The first ionization energy is 10.49 eV for phosphorus, 8.34 eV for palladium, 24.59 eV for helium and 5.79 eV for indium.